Simulation summary

PBEsol predicts that CuAgZnSiSTe3 (No. 1) (-1.6% isotropic strain within the (001) plane) has a volume of 24.7 A^3/atom.
SevenNet-l3i5 (machine-learned potential) gives BeHgZn2S4 (No. 160) a volume of 20.3 A^3/atom.
r2SCAN gives Nb2Rh3Pt3 (No. 47) a volume of 15.0 A^3/atom.
r2SCAN gives n = 2 Ruddlesden–Popper Sr3Ti2O7 a volume of 12.9 A^3/atom. In experiments on it, the volume is 12.92 Å³/atom (diffraction).
r2SCAN predicts that ordered FeSn0.5Ge0.5 (No. 18) has a volume of 18.5 A^3/atom.
HSE06 gives WPd (P4/nmm) a volume of 15.4 A^3/atom.
PBEsol predicts that Zr3Pb2C2 (R-3m) has a volume of 18.1 A^3/atom.
r2SCAN predicts that Sr4RhBi (No. 15) has a volume of 37.2 A^3/atom.
PBEsol predicts that Ba2RuRhGe2 (No. 115) has a volume of 25.5 A^3/atom.
r²SCAN+rVV10 gives C15H17N3O3S (No. 2) a volume of 9.1 A^3/atom.
HSEsol gives IrRhNi4Al6 (No. 107) a volume of 12.1 A^3/atom.
MS0 gives TaCo2 (Fd-3m) (remark: doubtful) a volume of 12.6 A^3/atom. As measured, it has a volume of 12.59 Å³/atom (diffraction).
PBEsol predicts that Si3Ru2C2N3 (R3m) (at 16 GPa) has a volume of 8.4 A^3/atom.
r2SCAN gives BaAu2SnS2Se2 (No. 5) a volume of 28.3 A^3/atom.
r2SCAN predicts that PbMg2Cl6 (No. 162) has a volume of 25.1 A^3/atom.
PET-OMat-S (machine-learned potential) predicts that TaTiSi4 (No. 13) (+1.5% isotropic strain within the (100) plane) has a volume of 14.8 A^3/atom.